First-principles data

* RbYbO$_{2}$ [R-3m, #166]: DFT (r2SCAN) constant-volume specific heat (Cv, 298 K) 0.300 J g⁻¹ K⁻¹
* Y$_{2}$C$_{3}$N$_{6}$ [C2/m, #12], (001) in-plane biaxial strain of +2.4%: DFT (r2SCAN) CBM effective mass 0.78 m₀
* CsAg$_{5}$Te$_{3}$ [P4$_{2}$/mnm, #136], H interstitial ($\mathrm{H_{i}}$): the study of a defect (r2SCAN, against HSE06's band edges) defect formation enthalpy at mid-gap E$_{F}$ under the growth conditions most favourable to the defect 1.43 eV
* Ge/AlAs0.875Sb0.125 on GaAs(110): HSE06 + SOC E$_{v}$(Ge) - E$_{v}$(AlAs$_{0.875}$Sb$_{0.125}$) 0.952 eV, calculated bandgap of Ge 0.711 eV, calculated bandgap of AlAs$_{0.875}$Sb$_{0.125}$ 1.599 eV
* CsAg$_{2}$(SeO$_{3}$)$_{2}$ [P-1, #2]: hybrid DFT (HSE06) calculated E$_{g}$ (direct) 0.79 eV
* Ta2MoZnGa [Cmmm]: r2SCAN+rVV10 E$_{f}$ -0.13 eV per atom
* Gd2CrSbO7 [Imma]: r2SCAN+U saturation magnetisation μ_0M_s 0.86 T [measured: Gd2CrSbO7 (alloy, Fd-3m): saturation moment per atom = 1.527 μB (1.8 K, magnetisation isotherm)]
* DyPdIn [P-62m, #189]: DFT (r2SCAN) plasma frequency 3.77 eV, √⟨v_F²⟩ 3.68 ×10⁵ m/s, interconnect figure of merit ρλ 16.0 ×10⁻¹⁶ Ω m², lowest plasma frequency ω$_{p}$ 2.92 eV, maximum plasma frequency 5.05 eV, product of resistivity and electron mean free path along the most favourable axis 9.63 ×10⁻¹⁶ Ω m²
* C$_{12}$H$_{8}$MnN$_{6}$O$_{5}$ [P-1, #2]: r2SCAN+rVV10 O–H nearest-neighbor distance 0.97 Å, C–H nearest-neighbor distance 1.08 Å, C–O nearest-neighbor distance 1.23 Å, C–N nearest-neighbor distance 1.31 Å, shortest C–C distance 1.38 Å, Mn–O nearest-neighbor distance 2.09 Å
* Y$_{3}$ScO$_{6}$ [Cmc2$_{1}$, #36], Sc-site Mg ($\mathrm{Mg_{Sc}}$): r2SCAN with HSE06 band edges no. of unpaired e⁻ (charge +1) 0.00, no. of unpaired e⁻ (charge 0) 1, no. of unpaired e⁻ (charge -1) 0.00
* kesterite-type Cu$_{2}$ZnSnS$_{4}$, uniaxially strained by +3% along [001], zero transverse strain: HSE12s calculated energy band gap 1.70 eV
* YNiAl$_{2}$ [Cmcm, #63]: DFT (r2SCAN) bulk modulus B 97 GPa
* Sc$_{3}$Hf$_{2}$TiN$_{6}$ [C2/m, #12]: DFT (r2SCAN) λ$_{dip}$ (reflectance) 500 nm, dip reflectivity R$_{dip}$ 5 %
* La$_{2}$RuGa$_{6}$ [Fm-3m, #225]: DFT (r2SCAN) shear modulus 37.3 GPa, E 98.6 GPa, negative ratio of transverse to axial strain 0.32, density 7.37 g/cm3, bulk modulus 93.4 GPa, universal elastic anisotropy index 2.3
* Ga3AlN3P [R3m], -0.5% biaxial strain in the (0001) plane: DFT (PBEsol) strain-induced change in total energy 0.743 meV per atom, mean in-plane stress (negative in compression) -1.729 GPa
* Mn3Nb6O11 [P-3m1], at 300 K: r2SCAN+U cubic-to-harmonic force ratio in percent at classical thermal displacements 14, percentage contribution of four-phonon processes to the scattering of heat-carrying phonons 3, percentage contribution of tunneling to thermal conductivity 2
* YNiGa$_{2}$ [Cmcm, #63]: DFT (r2SCAN) σ$_{abs}$/V for a small spherical nanoparticle in water at λ = 400–700 nm 17 μm²/μm³, σ$_{abs}$/V for a small spherical nanoparticle in water at λ = 700–1350 nm 5.0 μm²/μm³
* MgZn$_{4}$Al$_{6}$TiO$_{16}$ [R-3m, #166]: DFT (r2SCAN) density 4.58 g/cm3, cohesive energy per atom 5.66 eV per atom
* Ba3SrAu2O4Br2 [Cm]: DFT (PBEsol) E$_{f}$ -2.06 eV per atom
* SrMg$_{5}$Au$_{3}$ [Cmcm, #63]: DFT (r2SCAN) Sr 4d PDOS at E$_{F}$ (states/eV/Sr atom) 0.75, Au 5d PDOS at E$_{F}$ (states/eV/Au atom) 0.042
* Sn2P2O7 [C2/c]: r2SCAN+rVV10 EFG tensor eigenvalue V$_{zz}$ for Sn -21.7 ×10²¹ V/m², η of the EFG at Sn 0.18, EFG tensor eigenvalue V$_{zz}$ for P 4.63 ×10²¹ V/m², η of the EFG at P 0.33
* NiRu$_{4}$Ir$_{5}$ [P4/mmm, #123]: DFT (r2SCAN) interband imaginary permittivity ε″ at 3 eV 21, interband imaginary permittivity ε″ at 5 eV 5.9
* pyrargyrite (Ag$_{3}$SbS$_{3}$), electrons: HSE06 + SOC peak thermoelectric power factor per relaxation time at 300 K 12 ×10¹⁰ W/(m K² s), peak thermoelectric power factor per relaxation time at 600 K 30 ×10¹⁰ W/(m K² s), peak thermoelectric power factor per relaxation time at 900 K 46 ×10¹⁰ W/(m K² s)
* Pm-3m NdZn(110) on Fm-3m Pd(111), fit 3: r2SCAN+rVV10 separation work 4.00 J m-2, minimum interfacial distance 2.44 Å, work function of NdZn minus that of Pd -1.86 eV
* ZrFe$_{4}$Ge$_{2}$ [Pnnm, #58]: DFT (r2SCAN) bulk modulus B 146 GPa
* SrCuSbOSe$_{2}$ [P2$_{1}$/m, #11], holes: HSE06 + SOC Seebeck coefficient at 600 K and a carrier concentration of 1e+18 cm⁻³ 729 uV/K, Seebeck coefficient at 600 K and a carrier concentration of 1e+19 cm⁻³ 531 uV/K, Seebeck coefficient at 600 K and a carrier concentration of 1e+20 cm⁻³ 333 uV/K, Seebeck coefficient at 600 K and a carrier concentration of 1e+21 cm⁻³ 142 uV/K
* Ti$_{3}$Sn$_{7}$O$_{20}$ [Cmmm, #65]: hybrid DFT (HSE06) calculated energy band gap 3.70 eV
* In$_{3}$GaO$_{6}$ [R-3, #148]: a search for surface states (r2SCAN) (remark: may differ on a face or cut of like energy) calculated energy depth to which empty surface states extend into the bandgap 0.17 eV, calculated extension of filled surface states into the gap from the valence band edge 0.86 eV, calculated part of the energy gap E$_{g}$ taken up by surface states 1.03 eV
* VCrIr$_{6}$ [P4/mmm, #123]: DFT (r2SCAN) DOS near E$_{F}$ (about ±0.2 eV) 0.664 states/eV per atom, spin polarisation near the Fermi level 37.56 %, largest local magnetic moment (spin contribution) 2.419 μB, orbital magnetic moment of the most magnetic element 0.032 μB
* LaAcCr2O8 [I-4m2]: r2SCAN+U shifted to the HSE06 gap calculated blueshift of the absorption onset from the bandgap 0.14 eV, photon energy hν at the 10 per micron onset of direct absorption 4.32 eV, 589 nm absorption coefficient due to k-conserving transitions 0.00 per μm, maximum theoretical PV efficiency for a 0.5-micrometer-thick absorber (direct absorption only) 8.2 %
* PbS [Pnma, #62]: r2SCAN+rVV10 m$_{h}$* along b 0.27 m₀, c-axis hole mass m$_{h}$,c 0.29 m₀, effective mass of holes in the a direction 1.4 m₀ [measured: PbS (halite, Fm-3m): hole mass = 0.1 m_e (density-of-states)]
* a-Si$_{21.7}$B$_{10}$Al$_{3.9}$O$_{64.3}$: r2SCAN+rVV10 (remark: a learned potential made the glass; the cells have voids; this method failed its lab check; its conductivities tend to be low) AF thermal conductivity at 100 K 0.406 W/m·K, AF thermal conductivity at 150 K 0.562 W/m·K, AF thermal conductivity at 200 K 0.674 W/m·K, AF thermal conductivity at 250 K 0.757 W/m·K, AF thermal conductivity at 400 K 0.910 W/m·K, AF thermal conductivity at 500 K 0.968 W/m·K